Computed values

half-Heusler MgPtSb [F-43m] by LDA -> density of states within about 0.2 eV of the Fermi level 0.402 states/eV per atom, mean Fermi velocity 8.167 10⁵ m/s, shear modulus (Hill average) 38.77 GPa, Young's modulus (Hill average) 104.0 GPa, elastic constant C11 155.2 GPa, elastic constant C12 86.09 GPa
Mg<sub>2</sub>Si [Fm-3m, No. 225] by SCAN (remark: without LO-TO splitting) -> highest zone-center phonon frequency 291 cm⁻¹ [experimental value: highest zone-centre phonon = 267 cm⁻¹ (at 300 K)]
Pa<sub>2</sub>SnH<sub>4</sub> [I4/mcm, No. 140] by r2SCAN -> density 10.74 g/cm³, energy above competing phases -41 meV/atom, cohesive energy 4.05 eV/atom, states at Fermi level 0.67 per eV per atom
bcc Nb by PBEsol -> bulk modulus 184 GPa [experimental value: bulk modulus = 170.3 GPa (bcc, polycrystal, 298 K)]
Na2O [Fm-3m] by r²SCAN, of the electrons alone, at long wavelengths -> refractive index 1.688, birefringence 0.000
NbPt<sub>2</sub>Sn<sub>2</sub> [P3m1, No. 156] by r2SCAN -> calculated band gap 0.0 eV
ScNi [Pm-3m, No. 221] by r2SCAN -> volume 16 Å³ per atom [experimental value: volume = 15.94 Å³/atom (diffraction)]
zincblende GaP [F-43m, No. 216] by PBEsol -> mean lattice thermal conductivity at 300 K 100.9 W/(m K), mean lattice thermal conductivity at 300 K with a single isotope of each element 112.9 W/(m K) [experimental value: thermal conductivity = 110 W/(m K) (zincblende, 298 K)]
ZnSiN<sub>2</sub> [R-3m, No. 166], +3% [1-100] uniaxial strain by PBEsol -> lattice constant c 14.82 Å, density 5.805 g/cm³, mean distance to the nearest neighbour 1.976 Å, shortest distance from Si to its first shell of neighbours 1.908 Å, longest distance from Si to its first shell of neighbours 1.971 Å, mean transverse strain -0.562 %
VO<sub>2</sub>F [Cc, No. 9] by r²SCAN+rVV10 -> volume 12 Å³ per atom
CsV<sub>3</sub>O<sub>6</sub>(SeO<sub>3</sub>)<sub>2</sub> [P6<sub>3</sub>, No. 173] by GW (G0W0@r²SCAN) -> calculated band gap 4.4 eV
Zr<sub>2</sub>TiN<sub>3</sub> [P-3m1, No. 164] by WC -> formation energy -2.2 eV per atom